Ho6FeBi2 (P-62m) by r2SCAN+rVV10 -> Fe-site Vzz -0.74 ×10²¹ V/m², quadrupole asymmetry parameter for iron 0.00, Bi-site Vzz -5.04 ×10²¹ V/m², quadrupole asymmetry parameter for bismuth 0.00, abs(CQ) for Bi 51.4 MHz, frequency of the uppermost Bi NQR line 8.56 MHz
tetragonal La2TiN2S2 (I4/mmm, tetragonal) by SCAN+rVV10 (remark: doubtful) -> average electron effective mass 0.28 m_e
tetragonal Mo2AlB2 (P4/mbm, tetragonal) by r²SCAN -> incompressibility 277 GPa
tetragonal TiZr2Si2 (P4/mbm, tetragonal), in the TiTa2Si2 lattice by HSE -> electronic density of states near the Fermi level (within about 0.2 eV) 0.656 states/eV per atom
rhombohedral La8Ge3SbTe4 (R-3m, rhombohedral) by r2SCAN+rVV10 -> ⟨q_Bader⟩(La) 1.57 e, ⟨q_Bader⟩(Ge) -1.88 e, ⟨q_Bader⟩(Sb) -1.65 e, ⟨q_Bader⟩(Te) -1.32 e
orthorhombic Y3MgC3 (Pmma, orthorhombic) by r2SCAN+rVV10 -> partial DOS of Y 4d states at EF per eV and Y atom 0.41, partial DOS of C 2p states at EF per eV and C atom 0.11
tetragonal CsGdTe4 (P4/nbm, tetragonal), 300 K by r2SCAN+rVV10 -> median speed of heat-carrying phonons along the highest-κ direction 1.4 km s⁻¹, median lifetime of heat-carrying phonons along the direction of highest thermal conductivity 10 ps
rhombohedral ordered Mg0.2Cd0.8S (R3m, rhombohedral), vacancy on the cadmium sublattice, 3a site (0, 0, 0.8), most favorable growth conditions for the defect by r2SCAN+rVV10 with HSE06 band edges (remark: further charges may be stable) -> formation energy in the +4 charge state with the Fermi level at the valence band maximum 1.56 eV, formation energy in the +3 charge state with the Fermi level at the valence band maximum 1.50 eV, formation energy in the +2 charge state with the Fermi level at the valence band maximum 1.39 eV, formation energy in the 0 charge state with the Fermi level at the valence band maximum 2.60 eV, formation energy in the -1 charge state with the Fermi level at the valence band maximum 3.29 eV, formation energy in the -2 charge state with the Fermi level at the valence band maximum 4.56 eV
Sr3FeRhO6 (R-3c), at 300 K by r2SCAN+U -> frequency below which phonons contribute 50% of κL in 100 nm grains 94 cm^-1, frequency below which phonons contribute 90% of κL in 100 nm grains 253 cm^-1
orthorhombic Ba4Sb2SiSe11 (010) (Cmc21, orthorhombic), top layer Se, then Se, from the bulk band edges by HSE -> surface electron affinity 3.5 eV
bixbyite yttrium(III) oxide, calcium dopant on an yttrium site adjacent to a vacancy on the yttrium sublattice by r²SCAN (remark: the host may rearrange around Ca_Y–v_Y(0); the host may rearrange around v_Y(+1)) -> complex binding energy ((Ca(Y)–V(Y))^0 from Ca(Y)^- + V(Y)^+, positive if bound) 0.35 eV
HoTl(111) (Pm-3m)/ZrO2(110) (P21/c) interface by r2SCAN+rVV10 with HSE06 band edges (remark: this method failed a lab check: a barrier's change between two metals on one substrate; 4f levels left out) -> Schottky barrier height for electrons 0.576 eV, Schottky barrier height for holes 4.63 eV
triclinic molybdenum(V) chloride (MoCl5) (P-1, triclinic) by HSE -> computed smallest valence-to-conduction band separation at the same k-point 1.34 eV
tetragonal FeRhSi (P4/nmm, tetragonal) by r²SCAN -> max. atomic-sphere spin moment ms 2.71 μB
tetragonal ordered Zr0.5Ti0.5Rh (P4/mmm, tetragonal) by r²SCAN -> bandwidth of hyperbolic dispersion 0.00 eV, mean imaginary dielectric constant ε₂ due to interband transitions at wavelengths of 800 to 2500 nm 38
monoclinic TlAgMnCl4 (P21/m, monoclinic) by r2SCAN+U+rVV10 -> E_hull 79 meV/atom, calculated density 4.69 g/cm^3, SOC-corrected formation energy -1.126 eV per atom
CaV2O4 (P21/c) by r2SCAN+U -> mean Ca on-site force constant 152 N/m, mean V on-site force constant 299 N/m, mean O on-site force constant 198 N/m
monoclinic AgBSe2 (Cc, monoclinic) by r2SCAN + SOC -> VB spin splitting 0.00 meV, spin-splitting parameter α of the valence band 0.07 eV Å, conduction-band spin splitting 0.00 meV
tetragonal YZrAs (I4/mmm, tetragonal) by LAK -> electronic density of states near the Fermi level (within about 0.4 eV) 0.804 states/eV per atom
tetragonal ordered AuIn1.5Al0.5 (P-4m2, tetragonal) by r²SCAN -> electronic density of states N(EF) with SO coupling 0.32 per eV per atom
rhombohedral Cu2Cr3AsS8 (R-3m, rhombohedral) by r2SCAN + SOC -> μ_orb of Cu (spins ∥ c) 0.011 μB, orbital contribution to the Cu magnetic moment with spins oriented along the a axis 0.010 μB
tetragonal Li2BeSiTe4 (I-4, tetragonal), at 2 GPa by GGA-PBEsol (remark: without LO-TO splitting) -> highest Γ-point phonon frequency 484 cm^-1
orthorhombic CsKCdPb (Ama2, orthorhombic) by MACE-MPA-0+D3(BJ) (machine-learned potential) -> incompressibility 12 GPa
trigonal In4Al2N3Sb3 (P3m1, trigonal) by r²SCAN -> lowest Γ-point phonon frequency excluding acoustic modes (imaginary reported as negative) 21.49 cm^-1
tetragonal ordered YZn2Ga1.5Al0.5 (P-4m2, tetragonal) by r²SCAN -> L* value 80, CIE a* -1, CIELAB yellow-blue coordinate b* 1, CIELAB chroma 2
Zr5Sb3 (Pnma), (100) surface, ending in Zr over Zr, 2 Sb, 2 Zr, Sb and 2 Zr by r²SCAN -> electron work function 3.0 eV
monoclinic AlB2N3 (Cm, monoclinic), +2% biaxial strain in (001), no Poisson relaxation by HSE -> computed bandgap 4.0 eV
tetragonal PtNi2Ga (I-4m2, tetragonal), at 7.5 GPa by r²SCAN -> volume 12 Å^3/atom
cubic Ni8N (Fm-3m, cubic), magnetic ordering: ferromagnetic by vdW-DF-cx -> electronic density of states near the Fermi level (within about 0.2 eV) 1.422 states/eV per atom, electron spin polarization in an energy window around EF -40.50 %, maximum site-projected spin moment 0.593 μB
stannite Cu2HgGeS4 (I-42m) by PBE0 -> volume 20 Å^3/atom [experiment: volume = 19.84 Å³/atom (diffraction)]
orthorhombic dicesium pentafluoroaluminate (Cs2AlF5) (Pmn21, orthorhombic) by r²SCAN -> E_f -3.5 eV per atom
cubic SiC2N4 (Pn-3m, cubic), at 4 GPa by r²SCAN -> volume 20 Å^3/atom